{"formula": "BeO (hexagonal, P63mc, Z = 2)", "source": "experimental", "unit cell volume [Å³]": 28}
{"formula": "SmRh6Ge4 (P-6m2, 11 atoms per cell, X-ray diffraction)", "source": "experimental", "unit cell volume [Å³]": 169}
{"formula": "ThNi (Pnma, Z = 8, diffraction)", "source": "experimental", "unit cell volume [Å³]": 350}
{"formula": "LiPt7 (Fm-3m, Z = 4, diffraction)", "source": "experimental", "unit cell volume [Å³]": 461}